Computed values

When TlCdFBr2 (space group P21/m) is calculated with vdW-DF3-opt1, the cell volume per atom is 26 Å3/atom.
When NiInZrS3 (space group P-1) is calculated with DFT (r2SCAN), the cell volume per atom is 21 Å3/atom.
We ran DFT-LDA on antiperovskite Ba3SnO (uniaxially strained by +3% along [001]) and found that its cell volume per atom is 31 Å3/atom. When unstrained Ba3SnO (Pm-3m) is measured, the volume is 32.34 Å³/atom (diffraction).
When Ga12TeS11 (space group P31m, trigonal) is calculated with HSE06+D3, the cell volume per atom is 22 Å3/atom.
We ran PET-OMat-S+D3(BJ) (machine-learned potential) on MgCdZn4Se6 (magnesium cadmium zinc selenide) (space group P3m1, trigonal) (uniaxially strained by -2.25% along [1-100]) and found that its cell volume per atom is 24 Å3/atom.
We ran DFT (r2SCAN) on In2Ga4O9 (indium gallium oxide) (space group P-3c1, trigonal) and found that its cell volume per atom is 11 Å3/atom.
When ordered NiSn0.5Ge0.5 (space group Pbcm, orthorhombic) is calculated with DFT (r2SCAN), the cell volume per atom is 15 Å3/atom.
We ran hybrid DFT (HSE06) on Li4Ti3Sn2O12 (space group C2/c) and found that its cell volume per atom is 11 Å3/atom.
When Zr12SnTa2W2O36 (space group C2, monoclinic) is calculated with DFT (r2SCAN), the cell volume per atom is 12 Å3/atom.
We ran HSEsol on YAg16In15Se16S16 (space group C2, monoclinic) and found that its cell volume per atom is 26 Å3/atom.
We ran DFT (r2SCAN) on K2BaPb4 intermetallic (space group C2/c, monoclinic) and found that its cell volume per atom is 38 Å3/atom.
When Tb3ThN4 (terbium thorium nitride) (space group Cmmm, orthorhombic) is calculated with DFT (r2SCAN), the cell volume per atom is 16 Å3/atom.